When delafossite silver aluminate [R-3m] (-0.8% uniaxial strain along [1-100]) is calculated with DFT (r2SCAN), the atomic volume is 10.9 Å3/atom. When unstrained AgAlO2 (P63/mmc) is measured, the volume is 11.09 Å³/atom (diffraction).